Simulation summary

[DFT (r2SCAN)] LiCl·H2O (No. 63): unsigned quadrupole coupling constant (QCC) of H = 0.251 MHz, highest-frequency H NQR line = 0.196 MHz, main component V_zz of the EFG tensor at Cl = 0.87 ×10²¹ V/m², asymmetry parameter of the electric field gradient at Cl = 0.91, unsigned quadrupole coupling constant (QCC) of Cl = 1.71 MHz, highest-frequency Cl NQR line = 0.967 MHz
[DFT (r2SCAN)] Ca2Rh3In (No. 166): ε′(633 nm) = -9.5, imaginary part of the dielectric constant at a wavelength of 633 nm = 21
[r2SCAN+rVV10] As2S1.5Se1.5 (No. 14), configurationally random alloy: average volume per atom = 24.9 Å³ per atom
[r2SCAN and HSE06] MnInAlS4 (No. 82): maximum longitudinal piezoelectric stress coefficient = 0.23 C/m², maximum longitudinal piezoelectric strain coefficient = 4.1 pC/N, highest piezoelectric d constant for shear deformation = 10.9 pC/N, absolute value of the hydrostatic piezoelectric modulus d_h = 0.0 pC/N, maximum longitudinal piezoelectric voltage coefficient = 58.9 mV m/N, highest thickness coupling coefficient k_t² = 1.0 %
[r2SCAN+rVV10 with HSE06 band edges] trigonal SrMg2As2(0001)/cubic MnS(100): valence band discontinuity ΔE_v (positive if higher in SrMg2As2) = 0.797 eV, conduction band discontinuity ΔE_c (positive if higher in SrMg2As2) = -0.165 eV
[r2SCAN+rVV10] CsScGe2Br8 (No. 147): shortest Ge–Br distance = 2.42 angstrom, shortest Sc–Br distance = 2.64 angstrom, shortest Cs–Br distance = 3.68 angstrom
[DFT (r2SCAN)] YTh5 (No. 65): ΔH_f = 0.04 eV atom⁻¹
[DFT (r2SCAN)] Ba5Au2Ga (I4/mcm): Ba 5p orbital occupancy per atom = 6.0, occupied Ba 5p band center relative to the Fermi level = -14.47 eV, Au 5d orbital occupancy per atom = 9.8, occupied Au 5d band center relative to the Fermi level = -4.73 eV, Ga 4s orbital occupancy per atom = 1.7, occupied Ga 4s band center relative to the Fermi level = -5.41 eV
[r2SCAN with HSE06 band edges] chalcopyrite GaAlAs2 (I-42d), Al on Ga's site, in the growth that favours it most: ΔE_f(q = 0) with the Fermi energy at the VBM = -0.01 eV
[r2SCAN+rVV10] rhombohedral Sb(0001)/fcc Cu(111), fit 2: work of separation = 1.37 J/m^2, minimum interfacial distance = 2.47 angstrom, work function of Sb minus that of Cu = -0.551 eV
[r2SCAN shifted to the HSE06 gap + spin-orbit coupling] Na2CaPbCl6 (No. 146): refractive index extrapolated to infinite wavelength = 1.78, electronic part of the relative permittivity (ε_el) = 3.16, refractive index at 589 nm = 1.82, long-wavelength refractive-index anisotropy = 0.018, Δn(589 nm) = 0.019, Abbe value = 24
[r2SCAN+U] SrCr3(P2O7)2 (No. 14): average volume per atom = 12.4 Å³ per atom
[DFT (r2SCAN)] Ag2CuF4 (No. 12): B/G = 5.19, longitudinal sound velocity = 3.64 km s⁻¹, speed of sound (transverse waves) = 1.43 km s⁻¹, Debye sound velocity v_D = 1.62 km s⁻¹, Debye temperature T_D = 205 K, minimum phonon thermal conductivity = 0.66 W/(m K)
[DFT (r2SCAN)] KEu(NH2)4 (C2/c): electron effective mass m_e* at 14° from c = 5.1 m_0, effective mass of electrons at an angle of 14° to the normal of the (100) plane = 22 m_0
[r2SCAN+rVV10] C14H14F2N2NiO10S2 (P-1): average volume per atom = 9.6 Å³ per atom; vs expt.: volume 10.09 Å³/atom (150 K, diffraction)
[DFT (r2SCAN)] LiScAgIn (F-43m): λ_dip (reflectance) = 470 nm, reflectance at the dip = 40 %
[r2SCAN+rVV10 shifted to the HSE06 gap] K2CaHgBr6 (No. 146): refractive index extrapolated to infinite wavelength = 1.84, electronic part of the relative permittivity (ε_el) = 3.39, refractive index at 589 nm = 1.91, long-wavelength refractive-index anisotropy = 0.015, Δn(589 nm) = 0.013, Abbe value = 17
[hybrid DFT (HSE06)] monoclinic HfO2 (No. 14), complex of Al on the Hf site and Sr on the Hf site: association energy for Al_Hf (q = -1) + Sr_Hf (q = -2) -> (Al_Hf-Sr_Hf) (q = -3) (> 0 is attractive) = 0.20 eV
[DFT (r2SCAN)] BaIn2O4 (No. 11): first-order pressure coefficient of the electronic gap = 41.9 meV/GPa, calculated band gap volume deformation potential = -4.61 eV, calculated dE_g^dir/d ln V = -5.60 eV, bulk modulus = 110 GPa
[r2SCAN+rVV10] TiSi(001)/W(110) interface: work of separation = 4.11 J/m^2, min(W_sep, 2γ_metal) = 4.11 J/m^2, contact angle θ = 87 °, interface spacing = 1.87 angstrom
[DFT (r2SCAN)] Cd6MgSe3Te4 (No. 160): ΔH_f = -0.71 eV atom⁻¹
[r2SCAN with HSE06 band edges] Dy2O3 (No. 206), Cr interstitial (remark: further charges may be stable): 300 K emission peak width (FWHM) for capture of a VBM hole by the +2 charge state = 0.76 eV
[r2SCAN+rVV10] LaI3 (No. 63), T = 300 K: lattice thermal conductivity = 1.4 W/(m K), lattice contribution to thermal conductivity in the isotopically pure limit = 1.4 W/(m K), lattice thermal conductivity at a grain size of 100 nm = 1.1 W/(m K), lattice thermal diffusivity α_L = 1.3 mm²/s, isochoric heat capacity Cv = 1.04 MJ/(m³ K), heat-capacity-weighted anharmonic linewidth (% of frequency) = 2.4
[PET-OMat-S (machine-learned potential)] ordered FeSi1.25Ge0.75 (No. 5): ΔH_f = -0.09 eV atom⁻¹
[r2SCAN+rVV10] Ca2InBiAs (No. 11): elastic stiffness C44 = 27.6 GPa, elastic stiffness C55 = 23.8 GPa, elastic stiffness C66 = 27.8 GPa, elastic stiffness C15 = -2.2 GPa, elastic stiffness C25 = 4.2 GPa, elastic stiffness C35 = -3.9 GPa
[DFT (r2SCAN)] PdPt2Cu5 (No. 139): average Pd Bader charge = -0.24 e, average Pt Bader charge = -0.56 e, average Cu Bader charge = 0.27 e
[hybrid DFT (HSE06)] C7H6S4 (P21/c): calculated E_g (direct) = 2.65 eV, calculated fundamental gap including spin–orbit effects = 2.59 eV
[DFT (r2SCAN)] ScPdSi (No. 62): K_0 = 135 GPa
[DD-RSH-CAM] Ba(AsF6)2 (P1), interstitial As: transition level ε(3+/1+) measured from the VBM = 5.80 eV, transition level ε(3+/1+) measured down from the CBM = 7.27 eV
[hybrid DFT (HSE06)] AgGaP2S6 (No. 5): calculated E_g (direct) = 2.37 eV
[DFT (r2SCAN)] Ca2TaN3 (No. 36): elastic stiffness C11 = 264 GPa, elastic stiffness C12 = 87.6 GPa, elastic stiffness C13 = 29.4 GPa, elastic stiffness C22 = 167 GPa, elastic stiffness C23 = 68.2 GPa, elastic stiffness C33 = 306 GPa
[DFT (r2SCAN)] Zr2RuPtSb2 (I-42d): root-mean-square displacement of Zr along one axis at 0 K = 0.034 angstrom, root-mean-square displacement of Ru along one axis at 0 K = 0.032 angstrom, root-mean-square displacement of Pt along one axis at 0 K = 0.029 angstrom, root-mean-square displacement of Sb along one axis at 0 K = 0.032 angstrom